Calculated properties

Q: What does r2SCAN give for MgAgAsO4 in I-4?
A: The formation energy relative to the convex hull is 55 meV atom⁻¹, the cohesive energy per atom is 4.31 eV atom⁻¹ and the D_calc is 4.16 g/cm3.

Task: estimate the r2SCAN result for Ho3LiGe2O8F2 in C2/c.
Answer: average on-site force constant of Li 43 N/m, average on-site force constant of Ho 249 N/m, average on-site force constant of Ge 592 N/m, average on-site force constant of O 244 N/m and average on-site force constant of F 96 N/m

Task: estimate the r2SCAN+U result for CrNa3Cl6 in P-31c.
Answer: elastic constant C11 34.8 GPa, elastic constant C12 18.3 GPa, elastic constant C13 14.8 GPa, elastic constant C33 36.3 GPa, elastic constant C44 11.0 GPa and elastic constant C15 1.4 GPa

Q: What does r2SCAN+rVV10 give for NiCaBa in P2_1/m?
A: The layer height h from lowest to highest nucleus is 5.23 angstrom, the interlayer distance in the bulk crystal is 8.20 angstrom and the shortest interlayer contact is 4.46 angstrom.

Task: estimate the PBE0 result for F on O's site next to Mg on Sc's site in cubic Sc2O3 in Ia-3 (remark: a level of F_O–Mg_Sc(-2) may be missing).
Answer: pairing energy (positive = bound) for (F_O-Mg_Sc)^-2 formed from F_O^-1 + Mg_Sc^-1 -0.03 eV

Task: estimate the r2SCAN result for LiRbO in Pnma.
Answer: heat of formation -1.52 eV atom⁻¹

Q: What does LDA give for Ga5P3Sb2 in I-4m2 (remark: doubtful: it includes the strain energy of another functional's geometry)?
A: The heat of formation is -0.22 eV atom⁻¹.

Q: What does r2SCAN+rVV10 give for GaSrPO in R3m?
A: The mean atomic volume is 19.7 Å^3/atom.

Task: estimate the r2SCAN result for Ba4PdTi2O10 in Cmce (at 600 K).
Answer: lattice thermal conductivity along the a axis 1.5 W/m-K, b-axis lattice thermal conductivity 0.94 W/m-K and c-axis lattice thermal conductivity 1.3 W/m-K

Task: estimate the r2SCAN result for Ti8C5 in R-3m.
Answer: heat of formation -0.85 eV atom⁻¹

Task: estimate the r2SCAN+rVV10 result for GaFrP in Immm.
Answer: reflectivity (450 nm) 26 %, reflectivity (550 nm) 23 %, reflectivity (633 nm) 22 % and reflectivity (650 nm) 21 %

Q: What does r2SCAN give for tellurium dioxide in P-1?
A: The Pugh ratio (K/G) is 1.78, the longitudinal elastic wave velocity (v_l) is 2.97 km/s, the sound velocity v_T (shear mode) is 1.68 km/s, the average sound velocity is 1.87 km/s, the Debye temperature θ_D is 222 K and the minimum phonon thermal conductivity is 0.56 W/m-K.
In the lab, TeO2 (P41212) shows a transverse speed of sound of 0.617 km/s (slow shear wave). In the lab, TeO2 (P43212) shows a mean speed of sound of 1.907 km/s (single crystal, 303 K) and a Debye temperature of 231.9 K (single crystal, 303 K, from elastic constants, resonant ultrasound elastic constants). In the lab, TeO2 (tetragonal, P41212) shows a longitudinal speed of sound of 3.512 km/s (298 K, Hill average from single-crystal constants, ultrasonic pulse).